DFT results

AlCuNiHf in P6₃mc
functional: r²SCAN
abs. cross section per particle volume (small sphere in water, 400–700 nm): 11 μm²/μm³
abs. cross section per particle volume (small sphere in water, 700–1350 nm): 7.5 μm²/μm³

Cs3NaHg2Cl8 in P-3m1
functional: r2SCAN+rVV10
ΔE_f: -1.7 eV atom⁻¹

C₂H₄AlCl₄Cu in Pna2₁
functional: HSE
calculated energy band gap: 5.4 eV

Sn₄Co₃ in R3̄m
functional: optPBE-vdW
remark: doubtful: it includes the strain energy of another functional's geometry
ΔE_f: 0.0 eV atom⁻¹

Os₂CuBa₃O₉ in C2/m
functional: r²SCAN
absolute local spin moment on Cu including SOC: 0.57 μB
absolute local spin moment on Os including SOC: 1.04 μB

wurtzite-derived zinc silicon nitride
functional: HSE
unit cell dimension a: 5.240 Å
cell parameter along the b axis: 6.268 Å
c-axis lattice parameter: 5.022 Å
mass density: 4.892 g/cc
average nearest-neighbor distance: 1.812 Å
shortest center-to-vertex distance in the Si coordination polyhedron: 1.732 Å
observed: a = 5.246, b = 6.28, c = 5.022 Å (powder XRD, on the paper's own axes)

PdNbHf₂ in P4/mmm
functional: r²SCAN
unscreened free-electron (Drude) plasma energy: 5.36 eV
smallest principal Drude plasma energy ħω_p: 4.04 eV
lowest volume plasmon energy E_p: 12.57 eV
plasmonic figure of merit −ε′/ε″ at 633 nm: 0.30
solar-weighted absorptance of an optically thick sample: 36 %
light transmittance τ_v of a 10 nm layer: 23 %

PuCr₂Na₃S₆ in C2/m
functional: HSE
calculated energy band gap: 1.6 eV

InNaK₂As₂ in Ibam
functional: HSE06 + spin-orbit coupling
intrinsic conductivity normalised by the relaxation time τ at 900 K: 0.0016 ×10¹⁸ per Ω m s

K3La2NpS6 in C2/m
functional: r2SCAN+rVV10
EFG V_zz (La): 5.95 ×10²¹ V/m²
(V_xx − V_yy)/V_zz at the La site: 0.05
absolute value of the nuclear quadrupole coupling constant of lanthanum: 29.6 MHz
highest NQR transition frequency for La: 6.35 MHz

ZrNbGe in P4/nmm
functional: r²SCAN
ΔE_f: -0.8 eV atom⁻¹

ZrEuS₃ in Pnma
functional: r²SCAN
EFG V_zz (Eu): -7.71 ×10²¹ V/m²
(V_xx − V_yy)/V_zz at the Eu site: 0.39
absolute value of the nuclear quadrupole coupling constant of europium: 168 MHz
highest NQR transition frequency for Eu: 49.1 MHz
EFG V_zz (Zr): 2.58 ×10²¹ V/m²
(V_xx − V_yy)/V_zz at the Zr site: 0.68

BaP in C2/m
functional: r2SCAN+rVV10
calculated energy band gap: 0.1 eV

C2HCl5 in Pnma, at 2 GPa
functional: r2SCAN+D4
hole effective mass m_h* harmonically averaged over directions: 2.603 m_0

Be₂PtCo in Fm3̄m
functional: r²SCAN
interband ε_2 at 0.5 eV: 22
interband ε_2 at 0.75 eV: 32
interband ε_2 at 1 eV: 26
interband ε_2 at 1.25 eV: 23
interband ε_2 at 1.5 eV: 24
interband ε_2 at 2 eV: 28

CuPtRhTi in Pmmm
functional: r²SCAN
density of states at the Fermi level: 0.17 per eV per atom

PuMnRbO₆ in P312
functional: r²SCAN
m_h* (ab plane): 3.5 m_0
hole effective mass along c: 26 m_0

Pt₈Co₂V in C2/m
functional: r2SCAN + spin-orbit coupling
orbital magnetic moment of vanadium with spins along the b axis: 0.045 μB

GaPt₂SrSi in P4/nmm
functional: r²SCAN
unscreened free-electron (Drude) plasma energy: 4.32 eV
smallest principal Drude plasma energy ħω_p: 3.13 eV
lowest volume plasmon energy E_p: 12.73 eV
plasmonic figure of merit −ε′/ε″ at 633 nm: 0.69
solar-weighted absorptance of an optically thick sample: 34 %
light transmittance τ_v of a 10 nm layer: 32 %

GaMg₆Ge₂ in P6̄2m
functional: r2SCAN+rVV10
bulk modulus K: 57 GPa

Au₂SrF₈ in I422, conduction electrons
functional: r2SCAN + spin-orbit coupling
absolute Seebeck coefficient S(T = 600 K) at doping level N = 1e+18 cm⁻³: -785 uV/K
absolute Seebeck coefficient S(T = 600 K) at doping level N = 1e+19 cm⁻³: -587 uV/K
absolute Seebeck coefficient S(T = 600 K) at doping level N = 1e+20 cm⁻³: -389 uV/K
absolute Seebeck coefficient S(T = 600 K) at doping level N = 1e+21 cm⁻³: -194 uV/K

TcPbNa₂F₈ in P2/m
functional: r2SCAN shifted to the HSE06 gap
refractive index at 589 nm at 34° to the c axis: 1.59
refractive index n at 36° from [100] (λ = 589 nm): 1.66
index of refraction along b at a wavelength of 589 nm: 1.66

Fe₃NiO₆ in Cmmm
functional: MS0
remark: not the ground state
magnetization M: 0.7 μB per atom

C₁₄H₁₃N₅O₅ in P1̄
functional: r2SCAN+rVV10
conduction-band effective mass: 13.00 m_0

SrPd2InGa2 in P-3m1
functional: r²SCAN
absolute value of the nuclear quadrupole coupling constant of palladium: 14.0 MHz
highest NQR transition frequency for Pd: 4.21 MHz
EFG V_zz (In): 9.04 ×10²¹ V/m²
(V_xx − V_yy)/V_zz at the In site: 0.00
absolute value of the nuclear quadrupole coupling constant of indium: 169 MHz
highest NQR transition frequency for In: 28.1 MHz

NpMgPbO₆ in P3̄1c
functional: HSE
calculated smallest valence-to-conduction band separation at the same k-point: 2.89 eV

Ga₆NiMg in R3̄m
functional: r²SCAN
shear modulus G: 26.3 GPa
Young modulus: 70.0 GPa
Poisson's ratio (μ): 0.33
mass density: 5.87 g/cc
B: 66.5 GPa
universal anisotropic index: 1.6

SnNiLa₂O₆ in P2₁/c
functional: HSE
calculated smallest valence-to-conduction band separation at the same k-point: 4.76 eV
calculated fundamental gap including spin–orbit effects: 4.76 eV

SnCaBa in P4/nmm
functional: r²SCAN
per-axis rms displacement of Ba atoms from equilibrium at 298 K: 0.139 Å
per-axis rms displacement of Ca atoms from equilibrium at 298 K: 0.114 Å
per-axis rms displacement of Sn atoms from equilibrium at 298 K: 0.112 Å

NiAl in R-3m
functional: optB88-vdW
elastic-constant Debye temperature T_D: 455.6 K

Cr3Rh4Ge in I4/mmm
functional: r2SCAN + spin-orbit coupling
magnetocrystalline anisotropy K: -2.50 MJ/m³
magnetocrystalline energy: -0.57 meV per magnetic atom

ZrTa2Al in P4mm
functional: r²SCAN
absolute value of the nuclear quadrupole coupling constant of aluminum: 3.32 MHz
highest NQR transition frequency for Al: 0.995 MHz